r2SCAN+rVV10 run on NbMoS4 (space group Pm, #6) finished: calculated minimum vertical gap between the valence and conduction bands = 0.31 eV
r2SCAN run on Zr/InGaAs2 (001) interface finished: interfacial energy σ = -1.53 J/m²
PBEsol run on hexagonal terbium indate (space group P63cm, #185) (remark: 4f levels left out) finished: calculated minimum vertical gap between the valence and conduction bands = 2.23 eV
HSE06 run on interfacial carbon impurity on silicon lattice sites, TiSi(010) on Si(110), 1.59×10¹⁴ cm⁻² (remark: another sort of site lies lower; the contact is strongly strained; an idealized interface; the same calculation in r2SCAN failed its lab check) finished: energy of the substitutional solute deep inside the Si region, relative to the primary interface site = 0.83 eV, solute energy relative to the main interface site (Si site, third atomic layer on the Si side) = 0.58 eV, ΔE (substituting for Si in TiSi atomic layer 2, relative to the main interface site) = 0.00 eV, energy difference ΔE (Si site in the bulk-like region of TiSi minus main interfacial site) = 1.24 eV
r2SCAN+rVV10 run on Ba2GaGeAs (space group P21/m) finished: ⟨V_Bader⟩(Ba) = 30.9 Å^3, ⟨V_Bader⟩(Ga) = 23.8 Å^3, ⟨V_Bader⟩(Ge) = 42.6 Å^3, ⟨V_Bader⟩(As) = 37.4 Å^3
LDA run on TiCoPdGa (space group I-4m2), at 4 GPa finished: electronic DOS in a window of about ±0.2 eV centered on the Fermi energy = 0.477 states/eV per atom, avg. Fermi velocity vF = 1.920 10⁵ m/s
r2SCAN run on LaNi2H6 (space group P6/mmm, #191) finished: net magnetic moment μ = 0.00 μB/atom
r2SCAN run on ordered Zr0.5Ti0.5O2 (space group C2, #5) finished: incompressibility = 160 GPa [expt.: Zr0.5Ti0.5O2 (columbite-type (alpha-PbO2), disordered cations, Pbcn): bulk modulus 144 GPa (ceramic, 300 K, high-pressure x-ray diffraction)]